First-principles data

Experiment gives SnSe (Pnma) at ambient pressure a band gap of 0.88 eV (polycrystal, 95% dense, UV-Vis-NIR reflectance). When β-SnSe (Cmcm) (at 2 GPa) is calculated with HSE06, the theoretical band gap is 0.3 eV.

We ran HSE06 on Na₂MgIrO₄ (#10) and found that its theoretical band gap is 1.2 eV.

When Ca₂PuHfN₄ (#10) is calculated with HSE06, the theoretical band gap is 1.1 eV.

Experimentally, unstrained USn3 (Pm-3m) has a band gap of 0 eV (a metal, no gap). We ran HSE06 on USn3 (P4/mmm) (+1.5% biaxial strain in the (110) plane) and found that its theoretical band gap is 0.0 eV.

When Nb2Te (P4/nmm) is calculated with OFR2, the theoretical band gap is 0.0 eV.

We ran r2SCAN on BaSrZr2O6 (Imm2) (+1% uniaxial strain along [100]) and found that its theoretical band gap is 4.0 eV.

When Sr₃NiO₅ (#123) is calculated with r2SCAN, the theoretical band gap is 0.0 eV.

We ran HSE06 on C₁₄H₁₁ClO₂ (#2) and found that its theoretical band gap is 3.3 eV.

We ran r2SCAN on NiGaS₂ (#24) and found that its theoretical band gap is 0.0 eV.

Measurements on WS2 (P-6m2) find an optical gap of 2.0 eV (film, 1 layer, photoluminescence). We ran mTASK on tungsten disulfide (#187) and found that its theoretical band gap is 1.9 eV.

When ZrCrSe₄ (#10) is calculated with HSE06, the theoretical band gap is 0.0 eV.

We ran r2SCAN on Ca₂Co₂GaC (#71) and found that its theoretical band gap is 0.0 eV.